Compound; Space group; System; Theory; Result; experimental value
trigonal BiO9Pu2Rb3; P3m1, no. 156; -; DFT-HSE06; computed direct gap Eg^dir 2.36 eV; -
monoclinic BrF6Rb2; C2/m, no. 12; -; DFT-HSE06; computed direct gap Eg^dir 2.34 eV; -
tetragonal CaO4Sb2; P42/mbc, no. 135; -; DFT-r2SCAN; "computed direct gap Eg^dir 2.96 eV; computed electronic band gap Eg with SOC included 2.94 eV"; -
tetragonal BaO6SrTi2; P4/mmm, no. 123; -; DFT-HSE06; "computed direct gap Eg^dir 3.50 eV; computed electronic band gap Eg with SOC included 3.26 eV"; "Ba0.5Sr0.5TiO3 (alloy, Pm-3m): optical gap 3.2 eV (film, spin-coated at 8000 rpm on Si(100), annealed 850 C, reflectance Tauc plot); BaO6SrTi2 (alloy, Pm-3m): smallest direct gap 3.96 eV (film, optical transmittance)"
orthorhombic I3KO13V2; Ima2, no. 46; single point on the r2SCAN geometry; HISS; computed direct gap Eg^dir 3.32 eV; -
orthorhombic AgF2; Pbcn, no. 60; -; DFT-HSE06; computed direct gap Eg^dir 2.61 eV; AgF2 (alpha-AgF2, Pbca): band gap 2.2 eV (ceramic, spectroscopic ellipsometry)
LiScIrSb; F-43m; -; DFT-HSE06; "computed direct gap Eg^dir 1.54 eV; computed electronic band gap Eg with SOC included 1.39 eV; computed min. direct gap (incl. SOC) 1.42 eV"; -
hexagonal HfS8V4; P63/mmc, no. 194; -; DFT-HSE06; "computed direct gap Eg^dir 1.21 eV; computed electronic band gap Eg with SOC included 1.19 eV"; -